First-principles data

We ran PBEsol+DMFT at 600 K on pyrophanite (MnO3Ti) (double counting: following, kelvin: 600) and found that its spectral weight on magnetic ions normalised to the total at the poorer edge of the DMFT energy gap, assigned 0 if there is no gap or a broad band sets it is 2 % and its DMFT average long-lived local moment per Mn atom is 4.8 μ_B. We ran PBE+D3(BJ) on a free-standing 2D crystal of monoclinic ordered W0.5Mo0.5Se1.5Te0.5 (P2/m, monoclinic) (1 monolayer) and found that its cleavage energy is 0.57 J/m^2. When hexagonal CsSbZn (P63/mmc, hexagonal) is calculated with r2SCAN+rVV10, the calculated density is 4.97 g/cm^3, the signed distance to the hull of all other phases (positive above) is -80 meV/atom and the cohesive energy (E_coh) is 2.26 eV atom⁻¹. When tetragonal ordered MgSe0.25Te0.75 (P-4m2, tetragonal) is calculated with MS2, the orientationally averaged effective hole mass (harmonic average) is 0.534 m0. When Heusler Fe2GeTi is calculated with HSE06 hybrid DFT, the calculated bandgap energy is 1.77 eV. We ran r2SCAN+rVV10 on hexagonal CrLa3N3Sb (P63/m, hexagonal) and found that its site magnetic moment (max.) is 1.97 μ_B, its Js is 0.00 T and its energy gain of the FM state over the most stable alternative spin configuration is -193 meV per magnetic atom. When tridymite-type AlO4P (P63mc, hexagonal) is calculated with r2SCAN+U, the calculated density is 1.93 g/cm^3 and the signed distance to the hull of all other phases (positive above) is 24 meV/atom. Experimentally, AlO4P (berlinite, P3121) has a density of 2.618 g/cm³ (calculated from X-ray cell). We ran PBEsol on HSE06 bands + spin-orbit coupling on 2H-S2Sn and found that its spherically averaged electron mobility μn (300 K) is 73.92 cm2/V·s, its electron mobility (⊥ c, 300 K) is 78.19 cm2/V·s, its mobility of electrons parallel to the c axis at T = 300 K is 65.38 cm2/V·s, its average in-plane electron mobility at 300 K (strain plane) is 78.19 cm2/V·s, its μn (300 K, normal to strain plane) is 65.38 cm2/V·s and its μp at 300 K (isotropic average) is 17.39 cm2/V·s. Experimentally, it has an electron mobility of 50 cm²/(V s) (single crystal), an electron mobility of 18 cm²/(V s) (Hall mobility, n-type) and an electron mobility of 46 cm²/(V s) (single crystal, 298 K, n-type, vapor transport, annealed 500 C in sulfur). We ran r2SCAN meta-GGA on chalcopyrite-type CuN2P and found that its magnetic moment is 0.00 μ_B/atom. We ran r2SCAN meta-GGA on rhombohedral NpCm2O5 (R-3m, rhombohedral) and found that its calculated density is 11.73 g/cm^3, its signed distance to the hull of all other phases (positive above) is 9 meV/atom and its cohesive energy (E_coh) is 6.83 eV atom⁻¹. We ran r2SCAN+rVV10 on triclinic F6O11Tc4 (P-1, triclinic) and found that its volume is 13.0 Å^3/atom. When RbMoO3F (P2) is calculated with r2SCAN meta-GGA, the calculated density is 3.99 g/cm^3, the signed distance to the hull of all other phases (positive above) is 2 meV/atom and the cohesive energy (E_coh) is 5.06 eV atom⁻¹. We ran r2SCAN meta-GGA on orthorhombic Al2C3PaY (Pmn21, orthorhombic) and found that its volume is 14.4 Å^3/atom. We ran DFT (PBE) on tetragonal Cu3La5O11 (P4/mmm, tetragonal) and found that its calculated density is 6.68 g/cm^3, its cohesive energy (E_coh) is 5.89 eV atom⁻¹ and its N(EF) is 0.18 per eV per atom. When trigonal GaGeHSr (P3m1, trigonal) is calculated with G₀W₀@r2SCAN (with r2SCAN's spin-orbit coupling added), the calculated min. direct gap (G0W0, incl. SOC) is 1.45 eV and the calculated difference between the direct and fundamental band gaps (G0W0+SOC) is 0.21 eV. When tetragonal AgAlRuTi (I-4m2, tetragonal) is calculated with PET-MAD-S 1.6 (machine-learned potential), the second-order elastic constant C44 is 68.57 GPa and the ν_VRH is 0.383. When rhombohedral Mn3O6Ti (R3, rhombohedral) is calculated with r2SCAN+U, the formation energy from the elements is -2.40 eV atom⁻¹. We ran r2SCAN+rVV10 on trigonal AgCdP2Y (P3m1, trigonal) and found that its formation energy from the elements is -0.77 eV atom⁻¹. When cubic Ni5Pa (F-43m, cubic) is calculated with r2SCAN meta-GGA, the calculated density is 11.23 g/cm^3, the cohesive energy (E_coh) is 5.28 eV atom⁻¹ and the N(EF) is 0.828 per eV per atom. When rhombohedral GeLiSbTe3 (R3m, rhombohedral) is calculated with r2SCAN, of the electrons alone, at long wavelengths, the birefringence is 1.896 and the refractive index n is 4.610. We ran r2SCAN meta-GGA on tetragonal CuGa2Ir (P4/mmm, tetragonal) and found that its (ρλ)_ab is 20.57 10⁻¹⁶ Ω m² and its ρ × λ parallel to the c axis is 9.155 10⁻¹⁶ Ω m². When orthorhombic CsI3Sr (Pnma, orthorhombic) is calculated with PBE0, the Eg (PBE0) is 5.78 eV. We ran DFT-LDA on TaSeS (P3m1) and found that its volume is 19.0 Å^3/atom. We ran HSE06 hybrid DFT on orthorhombic C2CsN3 (Imm2, orthorhombic) and found that its calculated minimum direct band gap is 5.40 eV. When trigonal O3Rh2 (P3m1, trigonal) is calculated with r2SCAN meta-GGA, the formation energy from the elements is -0.69 eV atom⁻¹. Experiment gives O3Rh2 (phase not stated) a formation enthalpy of -91.5 kcal/mol (298 K). We ran DFT-LDA on B2 AuZn (Pm-3m, cubic) and found that its volume is 14.9 Å^3/atom. When AuZn (Pm-3m) is measured, the volume is 16.23 Å³/atom (diffraction). When monoclinic F4NaTi (P21/c, monoclinic) is calculated with r2SCAN+rVV10, the calculated density is 3.14 g/cm^3, the signed distance to the hull of all other phases (positive above) is -24 meV/atom and the cohesive energy (E_coh) is 5.10 eV atom⁻¹. We ran r2SCAN meta-GGA on Na2Ni2O4I (C2/m) and found that its calculated minimum direct band gap is 0.15 eV. We ran r2SCAN+rVV10 on Rb2Ni4O8(NO3) (P3m1) and found that its magnetic moment is 0.05 μ_B/atom. We ran DFT (PBE) on B2 MgPd and found that its density of states N(E) averaged over approximately EF ± 0.2 eV is 0.448 states/eV per atom and its ⟨vF⟩ is 7.886 10⁵ m/s. When rock-salt BaTe (at 3 GPa) is calculated with PBE+D4, the calculated min. direct gap is 1.735 eV. We ran r2SCAN+rVV10 on rhombohedral PtRhTe2 (R3m, rhombohedral) and found that its calculated density is 10.21 g/cm^3, its signed distance to the hull of all other phases (positive above) is 108 meV/atom, its cohesive energy (E_coh) is 4.51 eV atom⁻¹ and its N(EF) is 0.54 per eV per atom.